DFT results

r2SCAN meta-GGA predicts that Ba2ScCrN4 (space group #2) has an atomic volume of 17 Å³/atom. HISS+SOC predicts that NaCuInGaTe4 (space group #82) has an atomic volume of 32 Å³/atom. DFT (PBEsol) gives ScSF (space group #129) an atomic volume of 13 Å³/atom. r2SCAN+rVV10 predicts that Cs2CdBiH (space group #11) has an atomic volume of 39 Å³/atom. revTPSS gives cubic Laves phase HfZn2 an atomic volume of 16 Å³/atom. As measured, HfZn2 (Fd-3m) has a volume of 16.34 Å³/atom (diffraction). r2SCAN meta-GGA gives potassium hexafluoroarsenate(V) (space group #166) an atomic volume of 14 Å³/atom. In the lab, it shows a volume of 14.11 Å³/atom (diffraction). r2SCAN+rVV10 predicts that Y8Pt3PTe4 (space group #166) has an atomic volume of 27 Å³/atom. r2SCAN meta-GGA gives Sr15Ti6Tc4O35 (space group #71) an atomic volume of 13 Å³/atom. WC gives MgLaAg2 (space group #166) an atomic volume of 23 Å³/atom. r2SCAN meta-GGA gives Sc2ZrCo3Si3 (space group Pnma) an atomic volume of 15 Å³/atom. r2SCAN+rVV10 gives C9H16N3O5P (space group #2) an atomic volume of 9 Å³/atom. r2SCAN meta-GGA predicts that YCoBN (space group #129) has an atomic volume of 11 Å³/atom. HSE06 hybrid DFT predicts that Cs3AsF6 (space group #225) has an atomic volume of 23 Å³/atom. EAM (force field) gives CoNi (space group #187) an atomic volume of 11 Å³/atom. PBE0 gives orthorhombic lithium manganese dioxide an atomic volume of 9 Å³/atom. In the lab, it shows a volume of 9.17 Å³/atom (diffraction). r2SCAN meta-GGA predicts that Ti2RhN (space group #166) has an atomic volume of 12 Å³/atom. r2SCAN meta-GGA predicts that YAgAuAl (space group #216) has an atomic volume of 20 Å³/atom. r2SCAN meta-GGA predicts that Ni7As (space group #225) has an atomic volume of 11 Å³/atom. optB88-vdW predicts that wurtzite cadmium(II) selenide has an atomic volume of 29 Å³/atom. In experiments on it, the volume is 28.05 Å³/atom (diffraction). r2SCAN meta-GGA gives Pd2BiSb (space group #187) an atomic volume of 22 Å³/atom. r2SCAN+rVV10 gives C6H2Cl3NO2 (space group P-1) an atomic volume of 14 Å³/atom. In the lab, C6H2Cl3NO2 (P-1) shows a volume of 14.80 Å³/atom (293 K, diffraction). r2SCAN meta-GGA predicts that V5Ge2As (space group I4/mcm) has an atomic volume of 14 Å³/atom. r2SCAN meta-GGA gives Co2P2SeS (space group #4) an atomic volume of 14 Å³/atom. r2SCAN+U predicts that Ba2CaCuMo2F14 (space group #15) has an atomic volume of 14 Å³/atom.